DFT results

With r²SCAN, we obtain for MoNi8Ir2 [P-1, #2] a net magnetization of 0.42 μ_B/atom.

Calculations on Sr2HfIrO6 [Fm-3m, #225] with r²SCAN yield a net magnetization of 0.10 μ_B/atom.

Calculations on Ba2NiPt4Sn3 [P-4m2] with r²SCAN yield a net magnetization of 0.11 μ_B/atom.

Calculations on BaPdPtO6 [P312] with r²SCAN yield a net magnetization of 0.00 μ_B/atom.

With r²SCAN, we obtain for LaGa3O3 [P-1] a net magnetization of 0.00 μ_B/atom.

With PBEsol, we obtain for FeMnSe3 [Cmc21, #36] a net magnetization of 0.43 μ_B/atom.

With r²SCANh, we obtain for BaTa2O6 [P-31m] a net magnetization of 0.00 μ_B/atom.

Calculations on NiRh2Pt6 [C2/m] with r²SCAN yield a net magnetization of 0.00 μ_B/atom.

Calculations on Sc4C2As [Cmcm] with r²SCAN yield a net magnetization of 0.00 μ_B/atom.

With r²SCAN, we obtain for a thin film exposing the (001) face of Pt6Ni2Al (slab thickness of about 8 Å, surface indexed in the ordered cell) a net magnetization of 0.28 μ_B/atom.

Calculations on Ti2Co3Sn2 [P-4m2, #115] with r²SCAN (remark: the magnetic order is undecided) yield a net magnetization of 0.29 μ_B/atom.

Calculations on the (11-20) FeCoNi3 surface [R3m, #160] (7.4 Å thin film) with r²SCAN yield a net magnetization of 1.44 μ_B/atom.

Calculations on Tl4Ag3AuTi2Te8 [P222] with r²SCAN+rVV10 yield a net magnetization of 0.00 μ_B/atom.

With PBEsol, we obtain for the (010) ZrMnP surface [Pnma, #62] (3.6 Å thin film) a net magnetization of 0.65 μ_B/atom.

Calculations on SrFeAlSe4 [P4/nbm, #125] with M06-SX yield a net magnetization of 0.71 μ_B/atom.

Calculations on CrSn2TaO8 [Immm, #71] with PBEsol yield a net magnetization of 0.25 μ_B/atom.

With SCAN+rVV10, we obtain for Co2Ag3Ir3 [Amm2, #38] a net magnetization of 0.67 μ_B/atom.

With r²SCAN+rVV10, we obtain for Na3InPa2Te6 [C2/m] a net magnetization of 0.00 μ_B/atom.

With MS-B86bl, we obtain for manganese distannide [I4/mmm, #139] (remark: not the ground state) a net magnetization of 1.30 μ_B/atom.

With r²SCAN, we obtain for MnGe3O8 [Immm, #71] a net magnetization of 0.00 μ_B/atom.

With r²SCAN+rVV10, we obtain for MgBeS2 [Pna21, #33] a net magnetization of 0.00 μ_B/atom.

With PBEsol, we obtain for LaFe2Ga2 [I4/mmm, #139] a net magnetization of 0.67 μ_B/atom.

Calculations on cubic perovskite strontium manganese trioxide with r²SCAN+U yield a net magnetization of 0.00 μ_B/atom.

Calculations on Nb2GeC MAX phase [P63/mmc] with r²SCAN yield a net magnetization of 0.00 μ_B/atom.

With r²SCAN, we obtain for Y3NbFe8 [R3m, #160] a net magnetization of 1.18 μ_B/atom.

With r²SCAN+rVV10, we obtain for InAsTe3 [P21/m, #11] a net magnetization of 0.00 μ_B/atom.

With r²SCAN, we obtain for G-phase Zr6Co7Al16 a net magnetization of 0.25 μ_B/atom.

Calculations on NaPuBr6 [R-3, #148] with r²SCAN+U yield a net magnetization of 0.00 μ_B/atom.

Calculations on dichromium tritelluride [R-3, #148] (fixed Ti2Te3 cell) with MS-B86bl yield a net magnetization of 1.21 μ_B/atom. As measured, unstrained Cr2Te3 (P-31c) has a net moment of 0.8 μB/atom (from magnetisation measurements).

Calculations on Mn3NP [Cmcm] (spins ferromagnetic) with HSE12 yield a net magnetization of 2.60 μ_B/atom.

With r²SCAN, we obtain for Gd2Fe3Si5 [P4/mnc, #128] a net magnetization of 0.00 μ_B/atom.

With HSE06+D3, we obtain for SnIr2O7 [P21/c, #14] a net magnetization of 0.00 μ_B/atom.